First-principles data

tetragonal ZnAl2GeN4 (110) surface (space group I-42m), ZnGeN2 termination above N, from the bulk band edges
functional: DFT-r2SCAN
surface ionization energy: 6.5 eV

usovite (Ba2CaMgAl2F14), (310) slab, 3 F termination above 2 F, from the bulk band edges
functional: DFT-HSE06
surface ionization energy: 10.3 eV

monoclinic Pr3AsS5Cl2 (010) surface (space group Cc), 2 Cl termination above 3 Pr, As and 2 S, from the bulk band edges
functional: DFT-r2SCAN
remark: 4f levels left out
surface ionization energy: 5.8 eV

rhombohedral PbNiF6 (01-12) surface (space group R-3), F termination above 2 F, from the bulk band edges
functional: DFT-HSE06
surface ionization energy: 10.3 eV

K3GeO3(NH2) (space group P-1), (011) surface, ending in H over K, from the bulk band edges
functional: DFT-r2SCAN
surface ionization energy: 3.8 eV

β-Ca2SiO4 (space group P21/c), (001) surface, ending in CaO over O, from the bulk band edges
functional: DFT-HSE06
surface ionization energy: 5.8 eV

orthorhombic Mg2ZnO3 (010) surface (space group Cmmm), d_slab = 19.1 Å
functional: WC
surface ionization energy: 4.5 eV

rhombohedral GeCl (0001) surface (space group R-3m)
functional: DFT-r2SCAN
surface ionization energy: 6.3 eV

delafossite YCuO2 (01-12) surface (space group R-3m), O termination above YCu, from the bulk band edges
functional: DFT-r2SCAN
surface ionization energy: 4.7 eV

alpha-PbO2-type SnO2 (space group Pbcn), (110) surface, ending in O over Sn, from the bulk band edges
functional: DFT-r2SCAN
surface ionization energy: 8.0 eV
observed: SnO2 (rutile, P42/mnm): surface ionisation energy = 8.5 eV

LiSbF6 (space group R-3), (10-14) surface, ending in F over F, from the bulk band edges
functional: DFT-HSE06
surface ionization energy: 12.4 eV

tetragonal AgCl (110) surface (space group P42/mnm), d_slab = 7.5 Å
functional: DFT-HSE06
remark: doubtful: the cells may differ in a second way, such as a distortion that only some of them made, so their differences needn't come from the stated change
surface ionization energy: 7.2 eV
observed: AgCl (Fm-3m): surface ionisation energy = 6 eV (photoemission threshold)